Benchmark for Ni3B (Pnma)

### Heat capacity at 300 K
| source | value | notes |
|---|---|---|
| r²SCAN, quasi-harmonic to first order, at constant pressure, with the electrons' part, if any | 87.2 J/(K mol Ni3B) | calculated |
| PBEsol, quasi-harmonic to first order, at constant pressure, with the electrons' part, if any | 86.8 J/(K mol Ni3B) | calculated |
| a learned potential, quasi-harmonic to first order, at constant pressure, without any electrons' part, on a structure that the potential relaxed and DFT didn't | 85.2 J/(K mol Ni3B) | calculated |
| expt. | 89.6 J/(mol K) | heat capacity, 298 K |

### Band gap
| source | value | notes |
|---|---|---|
| DFT-PBE | 0.00 eV | calculated |
| r²SCAN+rVV10 | 0.00 eV | calculated |
| WC | 0.00 eV | calculated |
| DFT-r2SCAN | 0.00 eV | calculated |
| DFT-PBEsol | 0.00 eV | calculated |
| SCAN | 0.00 eV | calculated |
| revTPSS | 0.00 eV | calculated |
| DFT (LDA) | 0.00 eV | calculated |
| optB88-vdW | 0.00 eV | calculated |
| expt. | 0 eV | a metal, no gap |

### Volume
| source | value | notes |
|---|---|---|
| PET-OMATPES (a learned potential that was trained on r²SCAN), at its own relaxed structure and not DFT's | 9.15 Å³/atom | calculated |
| DFT-HSE06 | 9.12 Å³/atom | calculated |
| MACE-MPA-0 (a learned potential that was trained on PBE), at its own relaxed structure and not DFT's | 9.41 Å³/atom | calculated |
| revPBE | 9.63 Å³/atom | calculated |
| RPBE | 9.69 Å³/atom | calculated |
| HSE06+D3 | 8.79 Å³/atom | calculated |
| DFT-r2SCAN | 9.15 Å³/atom | calculated |
| DFT (LDA) | 8.82 Å³/atom | calculated |
| DFT-PBE | 9.46 Å³/atom | calculated |
| LAK | 9.56 Å³/atom | calculated |
| PBE0 | 9.11 Å³/atom | calculated |
| rVV10 | 9.59 Å³/atom | calculated |
| rev-vdW-DF2 | 9.32 Å³/atom | calculated |
| revPBE+D3 | 9.04 Å³/atom | calculated |
| expt. | 9.48 Å³/atom | 293 K, diffraction |

### Formation energy
| source | value | notes |
|---|---|---|
| PBE0 | -0.146 eV/atom | calculated |
| PET-OMat (a learned potential that was trained on PBE), at its own relaxed structure and not DFT's | -0.251 eV/atom | calculated |
| revPBE | -0.253 eV/atom | calculated |
| r²SCAN+rVV10 | -0.246 eV/atom | calculated |
| AM05 | -0.312 eV/atom | calculated |
| DFT (LDA) | -0.315 eV/atom | calculated |
| optB88-vdW | -0.234 eV/atom | calculated |
| the RPA on formation and cohesion (on PBEsol's orbitals) | -0.18 eV/atom | calculated |
| DFT-HSE06 | -0.15 eV/atom | calculated |
| the RPA on formation and cohesion (on r²SCAN's orbitals) | -0.17 eV/atom | calculated |
| DFT-PBEsol | -0.302 eV/atom | calculated |
| LAK | -0.139 eV/atom | calculated |
| DFT-r2SCAN | -0.242 eV/atom | calculated |
| DFT-PBE | -0.262 eV/atom | calculated |
| expt. | -88.9 kJ/mol, or -0.23 eV/atom | formation enthalpy, orthorhombic, 298 K |

### Resistivity at 300 K
| source | value | notes |
|---|---|---|
| DFT-r2SCAN | 17 μΩ cm | calculated |
| expt. | 21 μΩ cm | 298 K |

### Density
| source | value | notes |
|---|---|---|
| DFT-r2SCAN | 8.48 g/cm³ | calculated |
| r²SCAN+rVV10 | 8.55 g/cm³ | calculated |
| revTPSS | 8.57 g/cm³ | calculated |
| DFT-PBE | 8.2 g/cm³ | calculated |
| DFT-PBEsol | 8.53 g/cm³ | calculated |
| DFT (LDA) | 8.79 g/cm³ | calculated |
| expt. | 8.17 g/cm³ | 298 K |